Benchmark for BaSeO3 (P21/m)

Formation energy
- calculated, r2SCAN: -2.066 eV/atom
- calculated, HSE06+D3: -2.042 eV/atom
- calculated, optB86b-vdW: -2.044 eV/atom
- calculated, MACE-MPA-0 (machine-learned potential): -2.056 eV/atom
- calculated, PBEsol: -2.002 eV/atom
- calculated, r2SCAN+rVV10: -2.121 eV/atom
- calculated, HSE06: -1.944 eV/atom
- calculated, PBE: -1.905 eV/atom
- calculated, MACE-MPA-0+D3(BJ) (machine-learned potential): -2.134 eV/atom
- expt.: -1041 kJ/mol, or -2.157 eV per atom (formation enthalpy)

Entropy at 300 K
- calculated, PBEsol: 138.9 J/(K mol BaSeO3)
- calculated, PET-OMAD-S (machine-learned potential): 141.6 J/(K mol BaSeO3)
- calculated, r2SCAN: 136 J/(K mol BaSeO3)
- expt.: 145.59 J/(mol K) (standard entropy, 298.15 K, derived from Gibbs energy and enthalpy)